DFT results

When Cd₂Ba₂Sb₃ [C2/m] is calculated with r²SCAN+rVV10, the shear modulus μ is 23.6 GPa, the Young's modulus (Y) is 59.0 GPa, the Poisson coefficient is 0.25, the volumetric mass density is 6.07 g/cm3, the bulk modulus of elasticity is 38.8 GPa and the elastic anisotropy (universal index) is 0.39.

We ran r2SCAN meta-GGA on MnRb₂Te₂ [Ibam] and found that its shear modulus μ is 7 GPa and its Young's modulus (Y) is 20 GPa.

We ran r2SCAN meta-GGA on NbW [P4/nmm] and found that its shear modulus μ is 87.5 GPa, its Young's modulus (Y) is 234 GPa, its Poisson coefficient is 0.34, its volumetric mass density is 13.7 g/cm3, its bulk modulus of elasticity is 242 GPa and its elastic anisotropy (universal index) is 0.29.

We ran r2SCAN meta-GGA on RbAu3Al4 [P4/mmm] and found that its shear modulus μ is 20 GPa and its Young's modulus (Y) is 46 GPa.

When ordered W₁.₅Mo₁.₅Al [R32] is calculated with r2SCAN meta-GGA, the shear modulus μ is 141 GPa, the Young's modulus (Y) is 357 GPa, the Poisson coefficient is 0.26, the volumetric mass density is 12.2 g/cm3, the bulk modulus of elasticity is 251 GPa and the elastic anisotropy (universal index) is 0.19.

We ran r2SCAN meta-GGA on PdRhV [Cmcm] and found that its shear modulus μ is 77.5 GPa, its Young's modulus (Y) is 208 GPa, its Poisson coefficient is 0.34, its volumetric mass density is 10.4 g/cm3, its bulk modulus of elasticity is 218 GPa and its elastic anisotropy (universal index) is 0.76.

When Ir₂Ni₂Ti₃ [C2/m] is calculated with r2SCAN meta-GGA, the shear modulus μ is 70.3 GPa, the Young's modulus (Y) is 190 GPa, the Poisson coefficient is 0.35, the volumetric mass density is 11.1 g/cm3, the bulk modulus of elasticity is 210 GPa and the elastic anisotropy (universal index) is 1.1.

We ran r2SCAN meta-GGA on Nb₂TaC₃ [P6₃/mmc] and found that its shear modulus μ is 216 GPa and its Young's modulus (Y) is 530 GPa.

When KH₂PO₄ [P2₁/c] is calculated with r2SCAN meta-GGA, the shear modulus μ is 13.6 GPa, the Young's modulus (Y) is 34.9 GPa, the Poisson coefficient is 0.28, the volumetric mass density is 2.35 g/cm3, the bulk modulus of elasticity is 25.2 GPa and the elastic anisotropy (universal index) is 1.4. As measured, KH2PO4 (I-42d) has a Poisson's ratio of 0.23 (single crystal) and a density of 2.338 g/cm³ (298 K). As measured, KH2PO4 (tetragonal, I-42d) has a bulk modulus of 26.7 GPa (single crystal, 293 K, Reuss value from single-crystal elastic constants).

When Au₂Sr [Imma] is calculated with r²SCAN+rVV10, the shear modulus μ is 23 GPa and the Young's modulus (Y) is 62 GPa.

We ran r2SCAN meta-GGA on Al₃Ga₂NiY₃ [P6̄2m] and found that its shear modulus μ is 71.0 GPa, its Young's modulus (Y) is 169 GPa, its Poisson coefficient is 0.19, its volumetric mass density is 5.18 g/cm3, its bulk modulus of elasticity is 91.8 GPa and its elastic anisotropy (universal index) is 0.32.

When V₂CoSe₄ [C2/m] is calculated with r2SCAN meta-GGA, the shear modulus μ is 44 GPa and the Young's modulus (Y) is 109 GPa.

When LiMnO(PO4) [P-1] is calculated with r²SCAN+U, the shear modulus μ is 62 GPa and the Young's modulus (Y) is 159 GPa.

When In₂Pd₂Mg [P3̄m1] is calculated with r2SCAN meta-GGA, the shear modulus μ is 40.9 GPa, the Young's modulus (Y) is 107 GPa, the Poisson coefficient is 0.31, the volumetric mass density is 8.03 g/cm3, the bulk modulus of elasticity is 94.9 GPa and the elastic anisotropy (universal index) is 0.30.

When Pd8Au2Sn [C2/m] is calculated with r2SCAN meta-GGA, the shear modulus μ is 45.3 GPa, the Young's modulus (Y) is 125 GPa, the Poisson coefficient is 0.38, the volumetric mass density is 13.1 g/cm3, the bulk modulus of elasticity is 173 GPa and the elastic anisotropy (universal index) is 1.7.

We ran r2SCAN meta-GGA on Mn₆ZrGe₅Sb [P6̄m2] and found that its shear modulus μ is 84.3 GPa, its Young's modulus (Y) is 207 GPa, its Poisson coefficient is 0.22, its volumetric mass density is 7.82 g/cm3, its bulk modulus of elasticity is 125 GPa and its elastic anisotropy (universal index) is 0.07.

When IrCo₂Ti₃ [P3̄m1] is calculated with r2SCAN meta-GGA, the shear modulus μ is 90.6 GPa, the Young's modulus (Y) is 234 GPa, the Poisson coefficient is 0.29, the volumetric mass density is 9.00 g/cm3, the bulk modulus of elasticity is 188 GPa and the elastic anisotropy (universal index) is 0.04.

When BiIrF8 [P21/m] is calculated with r²SCAN+rVV10, the shear modulus μ is 13.0 GPa, the Young's modulus (Y) is 34.7 GPa, the Poisson coefficient is 0.33, the volumetric mass density is 6.42 g/cm3, the bulk modulus of elasticity is 32.8 GPa and the elastic anisotropy (universal index) is 0.55.

We ran r2SCAN meta-GGA on Cu₄Rh₂Sr [I4/mmm] and found that its shear modulus μ is 47.6 GPa, its Young's modulus (Y) is 127 GPa, its Poisson coefficient is 0.34, its volumetric mass density is 8.55 g/cm3, its bulk modulus of elasticity is 128 GPa and its elastic anisotropy (universal index) is 0.49.

We ran r²SCAN+rVV10 on BaP₂ [Pc] and found that its shear modulus μ is 23.8 GPa, its Young's modulus (Y) is 59.1 GPa, its Poisson coefficient is 0.24, its volumetric mass density is 4.14 g/cm3, its bulk modulus of elasticity is 37.8 GPa and its elastic anisotropy (universal index) is 0.36.

When Hf₃Sc [P6₃/mmc] is calculated with r2SCAN meta-GGA, the shear modulus μ is 60.8 GPa, the Young's modulus (Y) is 150 GPa, the Poisson coefficient is 0.24, the volumetric mass density is 10.6 g/cm3, the bulk modulus of elasticity is 95.3 GPa and the elastic anisotropy (universal index) is 0.00.

We ran r²SCAN+rVV10 on C14H10BrNO2 [Cc] and found that its shear modulus μ is 5.5 GPa, its Young's modulus (Y) is 14.4 GPa, its Poisson coefficient is 0.30, its volumetric mass density is 1.69 g/cm3, its bulk modulus of elasticity is 11.9 GPa and its elastic anisotropy (universal index) is 1.5.

We ran r2SCAN meta-GGA on In₉Y₂La [P4/mmm] and found that its shear modulus μ is 29.4 GPa, its Young's modulus (Y) is 75.5 GPa, its Poisson coefficient is 0.28, its volumetric mass density is 7.36 g/cm3, its bulk modulus of elasticity is 58.5 GPa and its elastic anisotropy (universal index) is 0.02.

We ran r²SCAN+rVV10 on Ga₂Ir₆B [Fm3̄m] and found that its shear modulus μ is 120 GPa and its Young's modulus (Y) is 318 GPa.

When ZrMn2 [P63/mmc] is calculated with r2SCAN meta-GGA, the shear modulus μ is 79.5 GPa, the Young's modulus (Y) is 182 GPa, the Poisson coefficient is 0.14, the volumetric mass density is 6.70 g/cm3, the bulk modulus of elasticity is 85.0 GPa and the elastic anisotropy (universal index) is 0.00. In experiments on ZrMn2 (P63/mmc), the bulk modulus is 150 GPa (powder, high-pressure X-ray diffraction).

When V₂SrO₆ [Pnma] is calculated with r2SCAN meta-GGA, the shear modulus μ is 45 GPa and the Young's modulus (Y) is 116 GPa.

We ran r2SCAN meta-GGA on AlCuTeSe [Cc] and found that its shear modulus μ is 29.3 GPa, its Young's modulus (Y) is 76.1 GPa, its Poisson coefficient is 0.30, its volumetric mass density is 5.06 g/cm3, its bulk modulus of elasticity is 62.9 GPa and its elastic anisotropy (universal index) is 0.73.

When NiScH₄ [Cmc2₁] is calculated with r2SCAN meta-GGA, the shear modulus μ is 58 GPa and the Young's modulus (Y) is 150 GPa.

We ran r2SCAN meta-GGA on MgVPd4 [P4/mmm] and found that its shear modulus μ is 56.3 GPa, its Young's modulus (Y) is 150 GPa, its Poisson coefficient is 0.33, its volumetric mass density is 9.28 g/cm3, its bulk modulus of elasticity is 147 GPa and its elastic anisotropy (universal index) is 1.3.

When ordered ScPtIn₁.₅Ga₀.₅ [Cm] is calculated with r2SCAN meta-GGA, the shear modulus μ is 40.5 GPa, the Young's modulus (Y) is 108 GPa, the Poisson coefficient is 0.34, the volumetric mass density is 9.43 g/cm3, the bulk modulus of elasticity is 110 GPa and the elastic anisotropy (universal index) is 1.5.

When InRhTm [P6̄2m] is calculated with r2SCAN meta-GGA, the shear modulus μ is 32.0 GPa, the Young's modulus (Y) is 87.8 GPa, the Poisson coefficient is 0.37, the volumetric mass density is 10.5 g/cm3, the bulk modulus of elasticity is 111 GPa and the elastic anisotropy (universal index) is 0.65.

We ran r²SCAN+U on Fe(SeO4)F [C2/c] and found that its shear modulus μ is 41.0 GPa, its Young's modulus (Y) is 99.8 GPa, its Poisson coefficient is 0.22, its volumetric mass density is 4.01 g/cm3, its bulk modulus of elasticity is 47.3 GPa and its elastic anisotropy (universal index) is 1.8.